{"compound": "Sn₂Sr₅P₆", "space_group": "Pbam", "method": "DFT-r2SCAN", "volume [Å³/atom]": 27.1}
{"compound": "ordered AuBr₀.₅Cl₀.₅", "space_group": "Pmmn", "method": "r²SCAN+rVV10", "volume [Å³/atom]": 25.8}
{"compound": "LaRhZn2Al2", "space_group": "Cmmm", "method": "DFT-PBEsol", "volume [Å³/atom]": 17.8}
{"compound": "MgZn3Te4", "space_group": "I-42m", "method": "PET-MAD-S 1.6 (machine-learned potential)", "volume [Å³/atom]": 29.7}
{"compound": "InBPSb", "space_group": "R3m", "system": "-1.5% biaxial strain parallel to (0001)", "method": "DFT-PBEsol", "volume [Å³/atom]": 21.0}
{"compound": "Rb2MnCl6", "space_group": "Fm-3m", "lab value": "volume = 26.45 Å³/atom (diffraction)", "method": "r²SCAN+U", "volume [Å³/atom]": 27.1}
{"compound": "Zr6RuSi2", "space_group": "I4/m", "method": "DFT-r2SCAN", "volume [Å³/atom]": 19.6}
{"compound": "ordered Mg₀.₅Zn₀.₅O", "space_group": "P3m1", "system": "uniaxially strained by +1.5% along [0001]", "method": "rigid-ion Morse (force field)", "volume [Å³/atom]": 11.9}